We ran r²SCAN on Rh$_6$Y$_2$BC in Fm$\bar{3}$m, #225 (remark: metallic, and in good metals electrons carry most of the heat) and found that its bulk over shear modulus is 2.45, its longitudinal sound speed is 5.78 km/s, its transverse sound speed is 2.97 km/s, its mean sound speed is 3.33 km/s, its Debye temperature is 407 K and its minimum lattice thermal conductivity is 1.1 W/(m K).
When orthorhombic TiY$_2$O$_5$ is calculated with r²SCAN, the electron effective mass is 2.50 m_e.
We ran r2SCAN+rVV10 on AgPt$_3$Ba$_8$ in R$\bar{3}$m, #166 (remark: metallic, and in good metals electrons carry most of the heat) and found that its bulk over shear modulus is 2.27, its longitudinal sound speed is 2.04 km/s, its transverse sound speed is 1.07 km/s, its mean sound speed is 1.20 km/s, its Debye temperature is 100 K and its minimum lattice thermal conductivity is 0.18 W/(m K).
When Cs2CdBr4 in Pnma is calculated with r2SCAN+rVV10, the nearest neighbours (Cd–Br) is 2.58 Å and the nearest neighbours (Cs–Br) is 3.60 Å.
When GaPdTm in Pnma, #62 is calculated with r²SCAN, the field gradient Vzz (Pd) is 11.6 ×10²¹ V/m², the field gradient's asymmetry (Pd) is 0.29, the quadrupole coupling size (Pd) is 185 MHz, the highest NQR line (Pd) is 54.5 MHz, the field gradient Vzz (Ga) is 8.04 ×10²¹ V/m² and the field gradient's asymmetry (Ga) is 0.14.
When ordered CuGaSe$_{0.5}$S$_{1.5}$ in C2, #5 is calculated with r²SCAN, the computed least direct gap is 1.07 eV. Experiment gives CuGaSe0.5S1.5 (alloy, I-42d) an optical gap of 2.14 eV (absorption).
When TaTlS$_3$ in Pnma, #62 (on the r2SCAN structure) is calculated with LC-ωPBE, the computed least direct gap is 5.43 eV. In the lab, it shows an optical gap of 0.78 eV (at an unstated temperature).
We ran HSE06 with spin–orbit coupling on AuNa$_2$Sb in Cmcm, #63 and found that its undoped Seebeck coefficient (c, 300 K) is -274 μV/K, its undoped Seebeck coefficient (c, 600 K) is -111 μV/K and its undoped Seebeck coefficient (c, 900 K) is -99 μV/K.
We ran r2SCAN+U on CrCoLa$_2$O$_6$ in R$\bar{3}$, #148 and found that its elastic constant (C11) is 311 GPa, its elastic constant (C12) is 137 GPa, its elastic constant (C13) is 120 GPa, its elastic constant (C33) is 318 GPa, its elastic constant (C44) is 104 GPa and its elastic constant (C14) is 4.9 GPa.
When NaLi5Sn4 in R3m is calculated with r²SCAN, the unscreened plasma energy of free electrons is 2.74 eV, the least unscreened plasma energy over polarisations is 2.45 eV, the lowest plasmon is 12.06 eV, the sunlight absorbed by an opaque piece is 50 %, the daylight through a 10 nm film is 28 % and the width of hyperbolic range is 0.00 eV.
When Ga$_4$PdCo$_2$Ir in R$\bar{3}$m, #166 is calculated with r²SCAN, the elastic constant C13 is 116.9 GPa, the elastic constant C33 is 291.3 GPa, the elastic constant C44 is 54.34 GPa, the largest spin moment on one atom is 1.246 μB, the Poisson's ratio (Hill average) is 0.339 and the longitudinal speed of sound in a polycrystal is 4.834 km/s.
We ran HSE06 on HfPbCl$_6$ in C2/c, #15 and found that its computed least direct gap is 4.48 eV and its computed band gap with spin-orbit coupling is 3.87 eV.
We ran r²SCAN on Co$_3$Y$_3$Si$_7$ in Amm2, #38 and found that its reflectance (450 nm) is 48 %, its reflectance (550 nm) is 51 %, its reflectance (633 nm) is 55 % and its reflectance (650 nm) is 56 %.
When TlSbP$_2$S$_6$ in P2$_1$, #4 is calculated with r²SCAN, the refractive indices for light polarised (along b) is 2.497, the refractive indices for light polarised (at θ = 61° from z and φ = 180° from x) is 2.533 and the refractive indices for light polarised (at θ = 29° from z and φ = 0° from x) is 2.687.
We ran RPA+ on HSE06's orbitals on V migration by the interstitial mechanism in SnO2 (rutile, charge +4, unpaired electrons: 1) (remark: this method missed its lab check) and found that its migration barrier (along [0 0 1]) is 0.70 eV.
We ran r²SCAN on Co$_9$Ta$_2$Ti in P$\bar{3}$m1, #164 and found that its largest atomic moment is 1.27 μB, its magnetisation is 0.54 T and its size of the spin polarisation at Fermi level is 92 %.